Computed values

With r2SCAN+rVV10, we obtain for ZrZnBa2Se5 (Cmc21, no. 36) an electron mass parallel to the a-axis of 0.23 m_0, an electron mass parallel to the c-axis of 1.1 m_0 and an effective electron mass in the b direction of 7.0 m_0.
With r2SCAN+rVV10, we obtain for a substitutional Hg impurity at the Zn site (site 3 of 4) in Zn4S3Se (R3m, no. 160) (site fraction 1/16) a ΔE_sub of 1.7 eV.
With DFT-r2SCAN, we obtain for Mg6Pd2Ag (P-3m1) a real dielectric function ε1(633 nm) of -5.2 and an optical dielectric constant (imaginary part, 633 nm) of 12.
With DFT-r2SCAN, we obtain for HfZr2Sn4Sb2 (C2) a ρλ along the worst axis of 25.7 ×10⁻¹⁶ Ω m².
Calculations on PdCaF6 (P-31c, no. 163) with DFT-r2SCAN yield a mh* (ab plane) of 14 m_0 and a hole mass parallel to the c-axis of 2.8 m_0.
Calculations on Ir2La6Te3Se (C2/m, no. 12) with r2SCAN+rVV10 yield a mean atomic volume of 31 A^3/atom.
With DFT-r2SCAN, we obtain for Os2Ca2Si2C (C2/m, no. 12) a distance between the nearest osmium and carbon atoms of 1.88 Å, a distance between the nearest osmium and silicon atoms of 2.40 Å and a distance between the nearest calcium and carbon atoms of 2.67 Å.
With DFT-r2SCAN, we obtain for Sc12Co6Te (Im-3) (remark: metallic, and in good metals electrons carry most of the heat) a Pugh's ratio B/G of 2.24, a vl of 5.16 km/s, a shear wave velocity of 2.73 km/s, a vm of 3.05 km/s, a T_Debye of 339 K and a minimum lattice contribution to the thermal conductivity of 0.82 W/m-K.
Calculations on In2CdAlAg4La2 (P4mm, no. 99) with vdW-DF3-opt1 (remark: doubtful: the cell and its end members may not have kept one structure) yield a mixing energy relative to LaAg2AlIn and LaAg2CdIn in the P4/mmm structure of 1.894 meV atom⁻¹.
With r2SCAN+rVV10, we obtain for a Cd2Ge2As3P(110) slab (C2, no. 5) (top layer half a layer of As, then Cd, from the bulk band edges) a surface IP of 4.5 eV.
Calculations on the (100) surface of TiGeO4 (Cmmm) (ending in O over TiGeO2, from the bulk band edges) with DFT-r2SCAN yield a conduction band minimum below the vacuum level of 6.1 eV.
Calculations on VTiS2 (Pmma, no. 51) with DFT-r2SCAN yield a reflectivity for light of wavelength 450 nm of 34 %, a reflectivity for light of wavelength 550 nm of 39 %, a reflectivity for light of wavelength 633 nm of 42 % and a reflectivity for light of wavelength 650 nm of 42 %.
With DFT-r2SCAN, we obtain for In5PdHf (P4/mmm, no. 123) a computed band gap Eg of 0.0 eV.
With DFT-r2SCAN, we obtain for IrNi2ScB (P4/mmm, no. 123) a distance between the nearest nickel and boron atoms of 1.96 Å, a distance between the nearest iridium and boron atoms of 2.03 Å and a distance between the nearest scandium and iridium atoms of 2.78 Å.
Calculations on Ca2GeP2 (P21/c, no. 14) with DFT-r2SCAN yield a rigidity modulus of 32.1 GPa, a tensile modulus of 79.8 GPa, a Poisson's ratio of 0.24, a mass density of 3.14 g/cm^3, a modulus of hydrostatic compression of 51.3 GPa and an A^U of 0.72.
Calculations on hcp copper (P63/mmc, no. 194) with WC yield a density of states N(E) averaged over approximately EF ± 0.2 eV of 0.329 states/eV per atom and a ⟨vF⟩ of 9.506 10⁵ m/s.
With DFT-r2SCAN, we obtain for Pd3La2Si3 (Pmmn, no. 59) a rigidity modulus of 43.9 GPa, a tensile modulus of 117 GPa, a Poisson's ratio of 0.33, a mass density of 7.14 g/cm^3, a modulus of hydrostatic compression of 114 GPa and an A^U of 0.06.
With r2SCAN+U shifted to the HSE06 gap, we obtain for Sr3CoNb2O9 (C2/m) a n (E ∥ c, λ = 589 nm) of 2.20, a refractive index n at 15° from [010] (λ = 589 nm) of 2.22 and a real part of the refractive index at 589 nm with the electric field 15° off the a axis of 2.22.
With DFT-r2SCAN, we obtain for Fe3VAs4 (Pm, no. 6) a number of electrons in occupied 3d states per V atom of 4.0, a normalized first moment of the occupied V 3d projected density of states about EF of -2.01 eV, a number of electrons in occupied 3d states per Fe atom of 6.8, a normalized first moment of the occupied Fe 3d projected density of states about EF of -2.58 eV, a number of electrons in occupied 4s states per As atom of 1.7 and a normalized first moment of the occupied As 4s projected density of states about EF of -11.88 eV.
With DFT-r2SCAN, we obtain for AgInMo2O8 (silver indium molybdate) (C2, no. 5) a number of electrons in occupied 4d states per Mo atom of 3.4, a normalized first moment of the occupied Mo 4d projected density of states about EF of -6.12 eV, a number of electrons in occupied 2p states per O atom of 4.8 and a normalized first moment of the occupied O 2p projected density of states about EF of -4.56 eV.
With DFT-r2SCAN, we obtain for Al5Fe2 (P63/mmc, no. 194) a bulk modulus K of 119 GPa.
Calculations on AlNi2 (Fd-3m, no. 227) with TPSS yield a density of states N(E) averaged over approximately EF ± 0.2 eV of 1.086 states/eV per atom.
Calculations on Cu3TaS4(110) [P-43m] on BP(110) [F-43m] with r2SCAN+rVV10 yield a shortest nearest-neighbor distance across the interface of 1.96 Å.
Calculations on Pd7P3 (R-3, no. 148) with DFT-r2SCAN yield an elastic stiffness C15 of -1.2 GPa.
With HSE06 + SOC, we obtain for Ba3BN3 (P4/mmm, no. 123) a σ/τ (undoped, 900 K) of 0.0023 ×10¹⁸ per Ω m s.
Calculations on MoTe2 on MoO3 with r2SCAN+rVV10 (remark: unreliable, as it has next to no gap) yield a binding energy per unit area of 14.15 meV Å⁻².
With DFT-PBEsol, we obtain for Sr2SiO4 (strontium orthosilicate) (I4/mmm, no. 139) a total (electronic + ionic) dielectric constant of 16.
With DFT-r2SCAN, we obtain for In2GeF6 (P-3m1, no. 164) an electric field gradient (EFG) Vzz at indium nuclei of 1.38 ×10²¹ V/m², an EFG asymmetry parameter η at the In site of 0.00, a magnitude of the In quadrupole coupling constant of 25.7 MHz, a highest-frequency In NQR line of 4.29 MHz, an electric field gradient (EFG) Vzz at germanium nuclei of 0.75 ×10²¹ V/m² and an EFG asymmetry parameter η at the Ge site of 0.00.
As measured, Pt4ThGe12 (Im-3) has a Debye temperature of 260 K (polycrystal, calorimetric, T^3 term of the normal-state heat capacity below 6 K). With DFT-r2SCAN, we obtain for filled skutterudite Pt4ThGe12 (remark: metallic, and in good metals electrons carry most of the heat) a Pugh's ratio B/G of 3.82, a vl of 4.16 km/s, a shear wave velocity of 1.83 km/s, a vm of 2.07 km/s, a T_Debye of 231 K and a minimum lattice contribution to the thermal conductivity of 0.61 W/m-K.
With DFT-r2SCAN, we obtain for In5AgRh4 (P4/mmm, no. 123) a width of the photon-energy range with hyperbolic dispersion of 0.00 eV and a mean imaginary dielectric constant ε₂ due to interband transitions at wavelengths of 800 to 2500 nm of 30.
Calculations on Sn3ZrLu4O14 (R-3m, no. 166) with DFT-HSE06 yield a computed band gap Eg of 4.8 eV.
Calculations on a neutral Mo vacancy in D019 MoRh3 (P63/mmc) (Mo-rich) with DFT-r2SCAN yield a formation enthalpy of 2.4 eV.